DFT results

NiMgLi$_8$ (P4mm) by r²SCAN -> G 9 GPa, modulus of elasticity 24 GPa
Rh2O3(II)-type Ga$_2$O$_3$, substitutional magnesium on the gallium site by DD-RSH-CAM -> (+/-) transition level above the valence band 1.93 eV, (+/-) transition level below the conduction band 3.52 eV
ε-FeSi by LDA -> rigidity modulus μ of the isotropic aggregate 158 GPa, polycrystalline elastic modulus E 391 GPa, ν$_{iso}$ 0.241, c$_{11}$ 438 GPa, c$_{12}$ 158 GPa, c$_{13}$ 158 GPa [measured: shear modulus = 116.5 GPa (ultrasonic interferometry with synchrotron X-rays), Young's modulus = 312 GPa (polycrystal, 273 K, flexural resonance), C11 = 316.7 GPa (single crystal, 300 K), C12 = 112.9 GPa (single crystal, 292.8 K, ultrasonic pulse-echo)]
Heusler ScCu2In (Fm-3m) by r²SCAN -> ρ 7.40 g/cm^3, energy above the lowest-energy combination of other phases 9 meV atom⁻¹, cohesion energy 3.91 eV atom⁻¹, density of states at the Fermi energy 0.36 per eV per atom